Values from experiment

Q: What volume of the conventional unit cell has been measured for Ta6S (P-1, 14 atoms per cell, diffraction)?
A: 241.7 Å³.

Q: What volume of the conventional unit cell has been measured for CdCuSe2O6 (P21/c, Z = 4, 293 K, diffraction)?
A: 565.2 Å³.

Task: give the experimental result for Al5C3N (P63mc, Z = 2, X-ray diffraction).
Answer: volume of the conventional unit cell 202 Å³

Q: What volume of the conventional unit cell has been measured for NiO (cubic, Fm-3m, Z = 4)?
A: 74.09 Å³.

Q: What volume of the conventional unit cell has been measured for InF3 (R-3c, hexagonal axes, Z = 6, diffraction)?
A: 364.5 Å³.

Q: What volume of the conventional unit cell has been measured for U (Im-3m, 2 atoms per cell, diffraction)?
A: 44.44 Å³.

Task: give the experimental result for LiBC (hexagonal layered, ordered B-C layers, P63/mmc, Z = 2, x-ray diffraction).
Answer: volume of the conventional unit cell 46.23 Å³

Q: What volume of the conventional unit cell has been measured for Na (bcc, Im-3m, 2 atoms per cell, 293 K)?
A: 78.9 Å³.

Q: What volume of the conventional unit cell has been measured for Pd (fcc, Fm-3m, 4 atoms per cell, 293 K)?
A: 58.52 Å³.

Task: give the experimental result for EuO (fcc monoxide, Fm-3m, Z = 4).
Answer: volume of the conventional unit cell 136 Å³

Q: What volume of the conventional unit cell has been measured for AlHO2 (Cmc21, Z = 4, diffraction)?
A: 130.6 Å³.

Task: give the experimental result for MoS2 (P63/mmc, 6 atoms per cell, diffraction).
Answer: volume of the conventional unit cell 106.4 Å³